Computed values

When fcc Cu ((001) biaxial strain, ε = +1.5%) is calculated with r2SCAN, the density of states within about 0.2 eV of the Fermi energy is 0.286 states/eV per atom, the average band velocity magnitude at EF is 11.39 10⁵ m/s, the unscreened plasma energy averaged over polarisation directions is 9.230 eV, the in-plane Drude plasma frequency is 9.239 eV, the Drude ħω_p (c-axis component) is 9.212 eV and the direction-averaged ρλ is 6.622 10⁻¹⁶ Ω m². Experiment gives unstrained Cu (Fm-3m) a plasma energy of 9.3 eV (bulk, Drude parameter) and a plasma energy of 8.8 eV (Drude fit to optical data).